Calculated properties

compound  space group  case  functional  remark  result  measured
LaTlSeTe  R3m  (11-20) surface, 4.5 Å film  hybrid DFT (HSE06)  -  theoretical VBM–CBM gap 2.79 eV  -
film of Pt(111) on Na₄OI₂(001)  -  -  r²SCAN+rVV10  -  shortest distance across the interface 2.77 Å; interface dipole potential 1.89 eV  -
HgZn4Te4S  I-4  -  DFT (r2SCAN)  -  lowest zone-center optical phonon frequency (negative if imaginary) 44.74 cm-1  -
Ag3SI  R3  -  DFT (r2SCAN)  -  conduction-band Fröhlich electron–phonon coupling constant 0.955; binding energy of the electron polaron 13 meV; polaron mass for electrons 0.23 m_0; hole polaron coupling constant (Froehlich alpha) 2.48; hole polaron binding energy 34 meV; polaronic hole mass 2.1 m_0  -
orthorhombic CdHg₄Se₂Te₃  Imm2  -  DFT (r2SCAN)  -  lowest zone-center optical phonon frequency (negative if imaginary) 11.47 cm-1  -
(11̄1)-oriented triclinic AlPSSe₃ surface  P1  outermost layer a half layer of Se, subsurface S, from the bulk band edges  r²SCAN+rVV10  -  conduction band minimum below the vacuum level 5.21 eV  -
tetragonal As₄Au₃PdSr₂  P4̄m2  -  DFT (r2SCAN)  -  density of states at the Fermi level with spin-orbit coupling 0.37 per eV per atom  -
orthorhombic Nd₂O₆W  P2₁2₁2₁  -  DFT (r2SCAN)  -  elastic modulus c11 214 GPa; elastic modulus c12 95.6 GPa; elastic modulus c13 107 GPa; elastic modulus c22 207 GPa; elastic modulus c23 87.2 GPa; elastic modulus c33 201 GPa  -
monoclinic AgHg₂InS₄  Cm  -  r²SCAN+rVV10  -  density of states at the Fermi level with spin-orbit coupling 0.004 per eV per atom  -
rhombohedral AlGaN₂  R3̄m  +1.6% [112̄0] uniaxial strain  DFT-PBEsol  -  lowest zone-center optical phonon frequency (negative if imaginary) 177.1 cm-1; isotropic average of the lattice thermal conductivity tensor at 300 K 15.58 W/(m K); κ_ph(300 K) perpendicular to the c axis 15.47 W/(m K); lattice thermal conductivity in the c direction at 300 K 15.80 W/(m K); average lattice thermal conductivity of the isotopically pure crystal at 300 K 15.67 W/(m K)  -
Rb6OSe2  P-3m1  -  DFT-PBEsol  -  volume 32.2 Å³/atom  -
PtAg3  I4/mmm  -  DFT (r2SCAN)  -  mean density of states in a window of roughly ±0.2 eV centred on E_F 0.268 states/eV per atom; mean magnitude of the group velocity on the Fermi surface 10.09 10⁵ m/s  -
cubic MgS₄Sc₂  Fd3̄m  -  DFT (r2SCAN)  -  volume 21.6 Å³/atom  volume 21.43 Å³/atom (diffraction)
orthorhombic CrO₈SbSc₂  Cmmm  -  r²SCAN+U  -  Pugh's ductility index (B/G) 2.03; speed of sound (longitudinal) 8.28 km/s; S-wave velocity V_S 4.52 km/s; mean sound velocity v_m 5.04 km/s; Debye temperature (Θ_D) 669 K; κ_ph,min 1.9 W/(m K)  -
defect chalcopyrite Al₂HgTe₄  -  -  r²SCAN+rVV10  -  specific heat capacity at constant volume c_V (T = 298 K) 0.215 J g⁻¹ K⁻¹  -
film of BaSe₃(100) on AuBr(001)  -  -  r²SCAN+rVV10  -  work of separation (WoS) 0.21 J/m²; shortest distance across the interface 3.30 Å; interface dipole potential 0.24 eV  -
Im-3m Nb(110) on I-42d CuInSe2(101)  -  -  r²SCAN+rVV10 with HSE06 band edges  this method failed a lab check: a barrier's change between two metals on one substrate  electron barrier height 0.29 eV; hole barrier height 0.45 eV  -
chalcopyrite GeP₂Zn  I4̄2d  interstitial germanium, in the growth limit that most favours this defect  r²SCAN with HSE06 band edges  -  defect formation energy at mid-gap 4.23 eV  -
MgHfIr2  P4/mmm  -  DFT (r2SCAN)  -  D(E_F) 0.11 per eV per atom  -
monoclinic Ba₂O₈Si₃  P2₁/c  aluminum at the silicon position, on the 4e position, fractional coordinates 0.47, 0.68, 0.31  r²SCAN with HSE06 band edges  -  no. of unpaired electrons for defect charge 0 1; no. of unpaired electrons for defect charge -1 0.00  -
tetragonal AsBaBiOSr₃  I4mm  -  SevenNet-l3i5 (machine-learned potential)  -  VRH shear modulus G 18.12 GPa; polycrystalline Young's modulus (Hill) 46.59 GPa; C11 63.87 GPa; C12 27.67 GPa; C13 22.17 GPa; C33 55.58 GPa  -
monoclinic Li₂PaS₆Y₂  C2/m  -  DFT (r2SCAN)  -  μ_0M_s 0.046 T  -
orthorhombic Au₂Cs₃KO  Immm  -  hybrid DFT (HSE06)  -  theoretical VBM–CBM gap 1.25 eV  -
cubic BN  F4̄3m  complex formed by carbon at the boron position and sulfur at the nitrogen position  PBE0  C_B–S_N(0) can rearrange into a lower defect; C_B–S_N can rearrange into a lower defect  binding energy of the complex ((C_B-S_N) (q = 0) from C_B (q = -1) + S_N (q = +1), positive = bound) 1.54 eV  -
hexagonal Mo₃O₈Zn₂  P6₃mc  -  r²SCAN+U  -  one-dimensional rms displacement of Zn atoms at 298 K 0.073 Å; one-dimensional rms displacement of Mo atoms at 298 K 0.055 Å; one-dimensional rms displacement of O atoms at 298 K 0.071 Å  -
interface of Ga₀.₈₁₂₅In₀.₁₈₇₅P with In₀.₃₇₅Ga₀.₆₂₅As₀.₅₆₂₅P₀.₄₃₇₅, (001) orientation, at the in-plane lattice constant of GaAs  -  -  HSE06 + spin-orbit coupling  -  conduction band discontinuity ΔE_c (positive if higher in In₀.₃₇₅Ga₀.₆₂₅As₀.₅₆₂₅P₀.₄₃₇₅) -0.265 eV; valence band discontinuity ΔE_v (positive if higher in Ga0.8125In0.1875P) -0.262 eV; theoretical bandgap of Ga0.8125In0.1875P 1.85 eV; theoretical bandgap of In₀.₃₇₅Ga₀.₆₂₅As₀.₅₆₂₅P₀.₄₃₇₅ 1.32 eV  -
AgAsO2  C2  at 300 K  DFT (r2SCAN)  -  upper cut-off frequency enclosing 50% of the integrated spectral thermal conductivity κ(ω) 31 cm-1; upper cut-off frequency enclosing 90% of the integrated spectral thermal conductivity κ(ω) 463 cm-1  -
tetragonal In₃S₆Sc  I4₁/amd  -  r²SCANh  -  theoretical direct band gap 1.93 eV; theoretical E_g (with SOC) 1.86 eV; D_calc 4.10 g/cc; ΔE vs. competing phases 22 meV per atom  -
Ba3Al2F12  Pnnm  -  DFT (r2SCAN)  -  elastic modulus c44 33.5 GPa; elastic modulus c55 27.6 GPa; elastic modulus c66 27.6 GPa  -
tetragonal CuGa₂PdSr  P4/nmm  -  DFT (r2SCAN)  metallic, and in good metals electrons carry most of the heat  Pugh's ductility index (B/G) 2.65; speed of sound (longitudinal) 3.89 km/s; S-wave velocity V_S 1.95 km/s; mean sound velocity v_m 2.19 km/s; Debye temperature (Θ_D) 244 K; κ_ph,min 0.61 W/(m K)  -
cubic PbSn₃Te₄  Pm3̄m  -  hybrid DFT (HSE06)  -  theoretical VBM–CBM gap 0.22 eV  -
monoclinic N₉OP  P2₁/c  -  hybrid DFT (HSE06)  -  theoretical direct band gap 5.43 eV; theoretical E_g (with SOC) 5.42 eV  -